Simulation summary

DFT (PBEsol) predicts that B2 PdCu [Pm-3m] (+2.4% (001) biaxial strain) has a resistivity ρ at 300 K of 4.8 μΩ cm. As measured, unstrained PdCu (Pm-3m) has a resistivity of 5.48 μΩ cm (polycrystal, 295 K, resistometry). DFT (PBEsol) predicts that delafossite LaCuO2 [R-3m] (at a pressure of 4 GPa) has a softest optical mode frequency at q = 0 (negative if unstable) of 114.7 cm^-1.